{"compound": "iron germanide Fe2Ge3", "space_group": "P-4c2, #116", "method": "vdW-DF2", "spin moment per Fe atom [Bohr magnetons]": 1.17}
{"compound": "TmFeO3 (thulium orthoferrite)", "space_group": "Pnma, #62", "method": "DFT-r2SCAN", "remark": "4f moments left out", "spin moment per Fe atom [Bohr magnetons]": 3.79}
{"compound": "Fe2MnSi", "space_group": "Fm-3m", "method": "PBE+D3", "spin moment per Fe atom [Bohr magnetons]": 0.56, "spin moment per Mn atom [Bohr magnetons]": 2.40, "measured": "ordered moment = 2.3 μB (L2_1 full Heusler, for Mn, neutron diffraction)"}